Compound & Space group & Case & Functional & Remark & Calculated E$_g$ (direct) [eV] & observed \\
\hline
C$_6$H$_{20}$Cl$_2$N$_2$O$_{10}$ & C2/c & under 6 GPa pressure & rVV10 & - & 6.064 & - \\
ferruccite (sodium fluoborate) & Cmcm & uniaxial [001] strain of +2.4% & LDA & - & 8.332 & - \\
Mg$_2$STe & R3m & - & HSE06 & - & 2.325 & - \\
ScGeTaO6 & P42nm & - & revPBE0 & - & 4.821 & - \\
C$_3$HClO$_3$ & P2$_1$/c & - & GW (G0W0@HSE06) & - & 8.220 & - \\
K$_2$CdSiTe$_4$ & I$\bar{4}$2m & - & HSE06 & - & 1.932 & - \\
HfPt$_2$S$_3$Se$_3$ & Cm & sheet, 3-layer slab & optB86b-vdW & - & 0.549 & - \\
In$_2$Ga$_2$BAs$_5$ & Cm & (0 1 0) surface, 5.9 Å slab & HSEsol & - & 0.970 & - \\
AgCNS & C2/c & +3% [010]/[100] shear strain & r2SCAN & doubtful: it relaxed to a cell whose proportions differ from the given one's by over 8% & 2.959 & - \\
C$_7$H$_8$S & P2$_1$ & under biaxial strain of +2.4% in the (010) plane & M08-HX & - & 6.749 & - \\
AlSiCN & P3m1 & (11$\bar{2}$0) biaxial strain, ε$_∥$ = +3%, ε$_⊥$ = 0 & HSE12s & - & 4.739 & - \\
Li2CsI3 & P-4m2 & at 4 GPa & DD-RSH-CAM+SOC & - & 5.769 & - \\
Ca6SnPbNF & F-43m & - & LDA & doubtful: the gap is so narrow that the bands may be crossed or inverted & 0.086 & - \\
C$_6$H$_6$Se$_4$ & P2$_1$ & under 2 GPa pressure & DD-r²SCANH+SOC & - & 1.899 & - \\
Sr$_2$YScAg$_2$Se$_6$ & Cm & - & HISS+SOC & - & 1.720 & - \\
alpha-PbO2-type germanium oxide & - & under biaxial strain of +0.75% in the (001) plane & HSE06 & - & 3.910 & unstrained GeO2 (rutile, P42/mnm): band gap 4.68 eV \\
SbN$_9$ & R$\bar{3}$ & under 6 GPa pressure & rVV10 & - & 2.071 & - \\
FeSbTe & P2$_1$/c & +2.25% strain along [100], no Poisson relaxation & MS2 & - & 0.580 & - \\
Na$_2$HfTeO$_6$ & R$\bar{3}$ & - & TPSS & - & 3.467 & - \\
scheelite-type barium tungsten oxide & I4$_1$/a & under 1.5 GPa pressure & optB88-vdW & - & 4.775 & - \\
MgZnC$_4$N$_4$S$_4$ & I$\bar{4}$ & - & GW (G0W0@HSE06) & - & 7.184 & - \\
C$_8$H$_7$ClO$_2$Ru & P$\bar{1}$ & under biaxial strain of +3% in the (001) plane & B1WC & - & 3.995 & - \\
Ag$_2$GeS$_3$ & P2$_1$/c & (0 1 0) surface, 9.7 Å slab & HSE06 & - & 2.635 & bulk Ag2GeS3 (Cmc21): smallest direct gap 2.13 eV (powder, UV-vis diffuse reflectance) \\
Ag2HgSiSe2Te2 & Fmm2 & - & HSE06 & - & 0.777 & - \\